First-principles data

Within r2SCAN meta-GGA, Ta2Nb5Co6 (space group R-3m) is found to have a Co quadrupolar coupling constant CQ (absolute value) of 16.6 MHz and a highest-frequency Co NQR line of 3.36 MHz.

Ag(111) on TiSi-ended Ti5Si3(10−11) (Mn5Si3 structure) was studied in r2SCAN+rVV10, where its work of separation equals 2.34 J/m^2, its interfacial work of adhesion (bounded above by 2γ of the metal) equals 2.34 J/m^2, its contact angle θ equals 27 degrees and its interfacial distance equals 1.37 Å.

CuAu(101) on Al2O3(100) (β-gallia structure) was studied in r2SCAN+rVV10 with HSE06 band edges, where its Schottky barrier to the conduction band equals 2.99 eV.

Within r2SCAN + SOC, hole-type charge carriers in barium cadmium tantalate (space group P-3m1) is found to have a maximum S²σ/τ at 300 K of 48 ×10¹⁰ W/(m K² s), a maximum S²σ/τ at 600 K of 76 ×10¹⁰ W/(m K² s) and a maximum S²σ/τ at 900 K of 78 ×10¹⁰ W/(m K² s).

Within r2SCAN meta-GGA, CaZnIrO5 (space group C2/c) is found to have a Ca-site Vzz of 5.53 ×10²¹ V/m², a quadrupole asymmetry parameter for calcium of 0.59, a Ca quadrupolar coupling constant CQ (absolute value) of 5.45 MHz, a highest-frequency Ca NQR line of 1.13 MHz, a Zn-site Vzz of 4.75 ×10²¹ V/m² and a quadrupole asymmetry parameter for zinc of 0.23.

Within r2SCAN+rVV10, C16H19BrN2O2 (space group P21) is found to have a Br-site Vzz of 75.0 ×10²¹ V/m², a quadrupole asymmetry parameter for bromine of 0.12, a Br quadrupolar coupling constant CQ (absolute value) of 560 MHz and a highest-frequency Br NQR line of 280 MHz.

Within r2SCAN+rVV10, InSn3Te4 (space group P4/mmm) is found to have a real dielectric function ε1(633 nm) of -11 and an absorptive part ε2 of the complex permittivity for 633 nm light of 48.

Within r2SCAN+rVV10, CaNdInBr6 (space group P-31c) (remark: 4f levels left out) is found to have a hull distance of 54 meV/atom and a density of 3.95 g/cm³.

Ca6CoN5 (space group P63/mcm) (temp. 600 K) was studied in r2SCAN meta-GGA, where its κ_lat (a axis) equals 2.5 W m⁻¹ K⁻¹, its lattice thermal conductivity along [010] equals 2.5 W m⁻¹ K⁻¹ and its c-axis phonon thermal conductivity kph equals 2.7 W m⁻¹ K⁻¹.

LiZn2GaO4 (space group I-42m) was studied in HSE06 hybrid DFT, where its calculated smallest direct gap equals 3.60 eV and its calculated fundamental gap including spin–orbit effects equals 3.60 eV.

Within r2SCAN meta-GGA, MnCu6Au12 (space group R-3) is found to have an average Bader volume of Mn of 10.8 Å3, an average Bader volume of Cu of 11.5 Å3 and an average Bader volume of Au of 18.1 Å3.

Measurements on Ga2O3 (C2/m) find a volume of 10.44 Å³/atom (273 K, diffraction). monoclinic gallium oxide was studied in r2SCAN meta-GGA, where its atomic volume equals 10.5 Å³ per atom.